DFT results

r²SCAN run on SrO (space group No. 194) finished: C_V,m at 50 K = 8.8 J/(mol K), C_V,m at 100 K = 24.4 J/(mol K), C_V,m at 200 K = 39.6 J/(mol K), C_V,m at 298 K = 44.6 J/(mol K), C_V,m at 600 K = 48.4 J/(mol K), C_V,m at 1000 K = 49.4 J/(mol K) [measured: SrO (Fm-3m): heat capacity 45.241 J/(mol K) (298 K)]
PBEsol+DMFT run on Ti2FeIn (space group No. 123) finished: Sommerfeld coefficient γ = 15.888 mJ/(mol K²)
r²SCAN run on 6H-SrIrO3 (space group No. 15) finished: energy above the convex hull = 36 meV/atom, atomisation energy per atom = 5.30 eV/atom, density of states at the Fermi level = 0.40 per eV per atom, bare electronic specific heat coefficient γ = 4.75 mJ/(mol K²), density = 8.57 g/cm^3, formation enthalpy with spin-orbit coupling = -1.841 eV/atom [measured: Sommerfeld coefficient 7 mJ/(mol K²) (roughly, from the heat capacity, on a polycrystal)]
r²SCAN run on Ti3CrIr2 (space group No. 123) finished: energy above the convex hull = 60 meV/atom, atomisation energy per atom = 5.97 eV/atom, density of states at the Fermi level = 0.54 per eV per atom, bare electronic specific heat coefficient γ = 7.62 mJ/(mol K²), density = 11.1 g/cm^3, formation enthalpy with spin-orbit coupling = -0.669 eV/atom
r²SCAN run on Pd3Pt3Zn2 (space group Pmmm) finished: energy above the convex hull = 37 meV/atom, atomisation energy per atom = 4.38 eV/atom, density of states at the Fermi level = 1.03 per eV per atom, bare electronic specific heat coefficient γ = 19.52 mJ/(mol K²), density = 14.67 g/cm^3, formation enthalpy with spin-orbit coupling = -0.328 eV/atom
PBEsol+DMFT run on VTaS4 (space group No. 18) finished: Sommerfeld coefficient γ = 25.968 mJ/(mol K²)
r²SCAN run on Sc2Zr3TaN6 (space group No. 12) finished: energy above the convex hull = 62 meV/atom, atomisation energy per atom = 7.06 eV/atom, density of states at the Fermi level = 0.26 per eV per atom, bare electronic specific heat coefficient γ = 7.4 mJ/(mol K²), density = 7.57 g/cm^3, formation enthalpy with spin-orbit coupling = -1.911 eV/atom
PBEsol+DMFT run on IrCo4Ni (space group No. 156) finished: Sommerfeld coefficient γ = 76.14 mJ/(mol K²)
r²SCAN run on HfGeS (space group No. 129) finished: vibrational entropy at 50 K = 6.3 J/(mol K), vibrational entropy at 100 K = 25.5 J/(mol K), vibrational entropy at 200 K = 62.1 J/(mol K), vibrational entropy at 298 K = 88.5 J/(mol K), vibrational entropy at 600 K = 138.6 J/(mol K), vibrational entropy at 1000 K = 176.4 J/(mol K)
r²SCAN run on Y2Hf2Sn2N (space group No. 139) finished: energy above the convex hull = 38 meV/atom, atomisation energy per atom = 5.67 eV/atom, density of states at the Fermi level = 0.69 per eV per atom, bare electronic specific heat coefficient γ = 11.34 mJ/(mol K²), density = 8.45 g/cm^3, formation enthalpy with spin-orbit coupling = -1.059 eV/atom
r2SCAN+rVV10 run on alpha″-Cd3As2 finished: energy above the convex hull = 0.0 meV/atom, atomisation energy per atom = 2.17 eV/atom, density of states at the Fermi level = 0.003 per eV per atom, bare electronic specific heat coefficient γ = 0.040 mJ/(mol K²), density = 6.33 g/cm^3 [measured: density 6.25 g/cm³ (D5_9)]
r²SCAN run on YZr2Al (space group No. 63) finished: energy above the convex hull = 99 meV/atom, atomisation energy per atom = 4.98 eV/atom, density of states at the Fermi level = 1.07 per eV per atom, bare electronic specific heat coefficient γ = 10.08 mJ/(mol K²), density = 5.04 g/cm^3
r²SCAN run on TaRh5Zn4 (space group No. 123) finished: energy above the convex hull = 94 meV/atom, atomisation energy per atom = 4.61 eV/atom, density of states at the Fermi level = 0.39 per eV per atom, bare electronic specific heat coefficient γ = 9.1 mJ/(mol K²), density = 11.41 g/cm^3, formation enthalpy with spin-orbit coupling = -0.509 eV/atom
r²SCAN run on YZnSn2 (space group No. 123) finished: energy above the convex hull = 106 meV/atom, atomisation energy per atom = 3.44 eV/atom, density of states at the Fermi level = 0.47 per eV per atom, bare electronic specific heat coefficient γ = 4.44 mJ/(mol K²), density = 7.03 g/cm^3, formation enthalpy with spin-orbit coupling = -0.409 eV/atom
PBEsol+DMFT at 600 K with a fixed double counting run on V9InSn2 (space group P-3c1), double counting: fixed, bands: pbesol, kelvin: 600 finished: share of the density of states projected onto magnetic ions at the poorer gap edge in dynamical mean-field theory (0 if there is no gap or a wide band sets it) = 0.00 %, electronic heat capacity coefficient by DMFT = 60 mJ/(mol K²)
r²SCAN run on ScMg2Rh (space group P4mm) finished: energy above the convex hull = 67 meV/atom, atomisation energy per atom = 3.69 eV/atom, density of states at the Fermi level = 0.45 per eV per atom, bare electronic specific heat coefficient γ = 4.20 mJ/(mol K²), density = 4.19 g/cm^3